rhombohedral In6MoO12 (space group R-3, #148) by DFT (r2SCAN) -> frequency of the highest phonon mode 785 cm-1, mean vibrational frequency 332 cm-1, ΘD from the first moment of the phonon DOS 636 K, widest gap in the phonon density of states 76 cm-1, energy of zero-point lattice vibrations 61.7 meV per atom, specific heat capacity at constant volume cV (T = 298 K) 0.382 J/(g K)
M-type GdTaO4 by DFT (r2SCAN) -> frequency of the highest phonon mode 830 cm-1, ωLO,max at Γ 825 cm-1, mean vibrational frequency 354 cm-1, ΘD from the first moment of the phonon DOS 680 K, widest gap in the phonon density of states 0 cm-1, energy of zero-point lattice vibrations 65.9 meV per atom
rhombohedral Sr2LaSbO6 (space group R-3, #148) by DFT (r2SCAN) -> frequency of the highest phonon mode 712 cm-1, mean vibrational frequency 291 cm-1, ΘD from the first moment of the phonon DOS 558 K, widest gap in the phonon density of states 72 cm-1, energy of zero-point lattice vibrations 54.1 meV per atom, specific heat capacity at constant volume cV (T = 298 K) 0.386 J/(g K)
monoclinic Sb3AsS6 (space group P21/m, #11) by r²SCAN+rVV10 -> frequency of the highest phonon mode 364 cm-1, mean vibrational frequency 169 cm-1, ΘD from the first moment of the phonon DOS 323 K, widest gap in the phonon density of states 9 cm-1, energy of zero-point lattice vibrations 31.4 meV per atom, specific heat capacity at constant volume cV (T = 298 K) 0.368 J/(g K)
triclinic BaAu2SnSeS3 (space group P1, #1) by r²SCAN+rVV10 -> frequency of the highest phonon mode 348 cm-1, ωLO,max at Γ 348 cm-1, mean vibrational frequency 153 cm-1, ΘD from the first moment of the phonon DOS 294 K, widest gap in the phonon density of states 64 cm-1, energy of zero-point lattice vibrations 28.5 meV per atom
Ba2NiFe10Sn2O22 (space group P-3m1) by r²SCAN+U -> frequency of the highest phonon mode 743 cm-1, mean vibrational frequency 349 cm-1, ΘD from the first moment of the phonon DOS 670 K, widest gap in the phonon density of states 21 cm-1, energy of zero-point lattice vibrations 64.9 meV per atom, specific heat capacity at constant volume cV (T = 298 K) 0.483 J/(g K)
Ba4CrPa3O12 (space group Im-3m) by DFT (r2SCAN) (remark: has imaginary modes; may be too low, without LO-TO splitting) -> frequency of the highest phonon mode 606 cm-1
monoclinic K2(HCO3)F·H2O (space group P21/m, #11) by DFT (r2SCAN) -> frequency of the highest phonon mode 3523 cm-1, ωLO,max at Γ 3523 cm-1, mean vibrational frequency 762 cm-1, ΘD from the first moment of the phonon DOS 1462 K, widest gap in the phonon density of states 1165 cm-1, energy of zero-point lattice vibrations 141.7 meV per atom
tetragonal La4Cu4O4SeS3 (space group P4mm, #99) by DFT (r2SCAN) -> frequency of the highest phonon mode 555 cm-1, ωLO,max at Γ 555 cm-1, mean vibrational frequency 202 cm-1, ΘD from the first moment of the phonon DOS 387 K, widest gap in the phonon density of states 8 cm-1, energy of zero-point lattice vibrations 37.5 meV per atom
tetragonal Sc5SiS4 (space group I4/m, #87) by DFT (r2SCAN) -> frequency of the highest phonon mode 390 cm-1, mean vibrational frequency 231 cm-1, ΘD from the first moment of the phonon DOS 443 K, widest gap in the phonon density of states 41 cm-1, energy of zero-point lattice vibrations 42.9 meV per atom, specific heat capacity at constant volume cV (T = 298 K) 0.585 J/(g K)
PbFCl-type BaIF by r²SCAN+rVV10 -> frequency of the highest phonon mode 309 cm-1, ωLO,max at Γ 309 cm-1, mean vibrational frequency 127 cm-1, ΘD from the first moment of the phonon DOS 244 K, widest gap in the phonon density of states 51 cm-1, energy of zero-point lattice vibrations 23.6 meV per atom
orthorhombic V6Si5 (space group Ibam, #72) by DFT (r2SCAN) -> frequency of the highest phonon mode 515 cm-1, mean vibrational frequency 292 cm-1, ΘD from the first moment of the phonon DOS 560 K, widest gap in the phonon density of states 0 cm-1, energy of zero-point lattice vibrations 54.3 meV per atom, specific heat capacity at constant volume cV (T = 298 K) 0.516 J/(g K)
tetragonal Sr2Ag2SeSF2 (space group P4mm, #99) by DFT (r2SCAN) -> frequency of the highest phonon mode 372 cm-1, ωLO,max at Γ 372 cm-1
MnInCr4Se8 (space group F-43m) by DFT (r2SCAN) -> frequency of the highest phonon mode 270 cm-1, mean vibrational frequency 164 cm-1, ΘD from the first moment of the phonon DOS 315 K, widest gap in the phonon density of states 8 cm-1, energy of zero-point lattice vibrations 30.6 meV per atom, specific heat capacity at constant volume cV (T = 298 K) 0.326 J/(g K)
Bi4Te3S3 (space group R3m) by r²SCAN+rVV10 -> frequency of the highest phonon mode 239 cm-1, mean vibrational frequency 112 cm-1, ΘD from the first moment of the phonon DOS 214 K, widest gap in the phonon density of states 0 cm-1, energy of zero-point lattice vibrations 20.7 meV per atom, specific heat capacity at constant volume cV (T = 298 K) 0.184 J/(g K)
CaNiF6 (space group R-3) by r²SCAN+U -> frequency of the highest phonon mode 707 cm-1, ωLO,max at Γ 707 cm-1, mean vibrational frequency 320 cm-1, ΘD from the first moment of the phonon DOS 614 K, widest gap in the phonon density of states 158 cm-1, energy of zero-point lattice vibrations 59.5 meV per atom
orthorhombic SrAg2SiSe4 (space group I222, #23) by r²SCAN+rVV10 -> frequency of the highest phonon mode 430 cm-1, ωLO,max at Γ 428 cm-1, mean vibrational frequency 145 cm-1, ΘD from the first moment of the phonon DOS 278 K, widest gap in the phonon density of states 174 cm-1, energy of zero-point lattice vibrations 26.9 meV per atom
Cu2(CH4N2S)(CN)2 (space group P21) by DFT (r2SCAN) -> frequency of the highest phonon mode 3615 cm-1, mean vibrational frequency 852 cm-1, ΘD from the first moment of the phonon DOS 1635 K, widest gap in the phonon density of states 1320 cm-1, energy of zero-point lattice vibrations 158.5 meV per atom, specific heat capacity at constant volume cV (T = 298 K) 0.809 J/(g K)
tetragonal MnO2 (space group P42/m, #84) by r²SCAN+U -> frequency of the highest phonon mode 800 cm-1, mean vibrational frequency 448 cm-1, ΘD from the first moment of the phonon DOS 859 K, widest gap in the phonon density of states 23 cm-1, energy of zero-point lattice vibrations 83.3 meV per atom, specific heat capacity at constant volume cV (T = 298 K) 0.584 J/(g K)
KGdP2O7·2H2O (space group P21/c) by DFT (r2SCAN) -> frequency of the highest phonon mode 3734 cm-1, ωLO,max at Γ 3734 cm-1, mean vibrational frequency 737 cm-1, ΘD from the first moment of the phonon DOS 1413 K, widest gap in the phonon density of states 1674 cm-1, energy of zero-point lattice vibrations 137.0 meV per atom
monoclinic Ti4V2O9 (space group Cc, #9) by r²SCAN+U -> frequency of the highest phonon mode 678 cm-1, ωLO,max at Γ 677 cm-1, mean vibrational frequency 370 cm-1, ΘD from the first moment of the phonon DOS 710 K, widest gap in the phonon density of states 0 cm-1, energy of zero-point lattice vibrations 68.8 meV per atom
Na2ZnGe2S6 (space group Cc) by DFT (r2SCAN) -> frequency of the highest phonon mode 447 cm-1, ωLO,max at Γ 443 cm-1, mean vibrational frequency 207 cm-1, ΘD from the first moment of the phonon DOS 397 K, widest gap in the phonon density of states 33 cm-1, energy of zero-point lattice vibrations 38.5 meV per atom
monoclinic MgGeF4 (space group C2, #5) by r²SCAN+rVV10 -> frequency of the highest phonon mode 634 cm-1, ωLO,max at Γ 634 cm-1, mean vibrational frequency 280 cm-1, ΘD from the first moment of the phonon DOS 537 K, energy of zero-point lattice vibrations 52.1 meV per atom
Cu2CdGeSe4 (space group Pmn21) by DFT (r2SCAN) (remark: may be too low, without LO-TO splitting) -> frequency of the highest phonon mode 278 cm-1
MnP-type PdGe (space group Pnma, #62) by DFT (r2SCAN) -> frequency of the highest phonon mode 236 cm-1, mean vibrational frequency 146 cm-1, ΘD from the first moment of the phonon DOS 280 K, widest gap in the phonon density of states 0 cm-1, energy of zero-point lattice vibrations 27.1 meV per atom, specific heat capacity at constant volume cV (T = 298 K) 0.266 J/(g K); vs experiment: Debye temperature = 299 K (orthorhombic MnP-type, ceramic, calorimetric, low-temperature specific heat fit below 6 K)
GdVO4 (space group P4/nbm) by DFT (r2SCAN) -> frequency of the highest phonon mode 939 cm-1, ωLO,max at Γ 917 cm-1, mean vibrational frequency 377 cm-1, ΘD from the first moment of the phonon DOS 723 K, widest gap in the phonon density of states 180 cm-1, energy of zero-point lattice vibrations 70.1 meV per atom
hexagonal Rb5NaAs2 (space group P63/mmc, #194) by r²SCAN+rVV10 (remark: has imaginary modes; may be too low, without LO-TO splitting) -> frequency of the highest phonon mode 277 cm-1
orthorhombic Cd2SnAs4 (space group Pnma, #62) by r²SCAN+rVV10 -> frequency of the highest phonon mode 262 cm-1, mean vibrational frequency 139 cm-1, ΘD from the first moment of the phonon DOS 267 K, widest gap in the phonon density of states 18 cm-1, energy of zero-point lattice vibrations 25.9 meV per atom, specific heat capacity at constant volume cV (T = 298 K) 0.259 J/(g K)
tetragonal SrCaZnN2 (space group I4mm, #107) by DFT (r2SCAN) -> frequency of the highest phonon mode 784 cm-1, ωLO,max at Γ 784 cm-1, mean vibrational frequency 264 cm-1, ΘD from the first moment of the phonon DOS 507 K, widest gap in the phonon density of states 206 cm-1, energy of zero-point lattice vibrations 49.1 meV per atom
tetragonal BaWO4 (space group I41/amd, #141) by DFT (r2SCAN) -> frequency of the highest phonon mode 957 cm-1, mean vibrational frequency 335 cm-1, ΘD from the first moment of the phonon DOS 642 K, widest gap in the phonon density of states 438 cm-1, energy of zero-point lattice vibrations 62.2 meV per atom, specific heat capacity at constant volume cV (T = 298 K) 0.302 J/(g K)
rhombohedral Zn3Al2Se6 (space group R3, #146) by DFT (r2SCAN) -> frequency of the highest phonon mode 385 cm-1, ωLO,max at Γ 382 cm-1, mean vibrational frequency 179 cm-1, ΘD from the first moment of the phonon DOS 343 K, widest gap in the phonon density of states 78 cm-1, energy of zero-point lattice vibrations 33.3 meV per atom
triclinic CuSb6O8(SO4)2 (space group P-1, #2) by r²SCAN+rVV10 -> frequency of the highest phonon mode 1208 cm-1, ωLO,max at Γ 1201 cm-1, mean vibrational frequency 390 cm-1, ΘD from the first moment of the phonon DOS 748 K, widest gap in the phonon density of states 214 cm-1, energy of zero-point lattice vibrations 72.5 meV per atom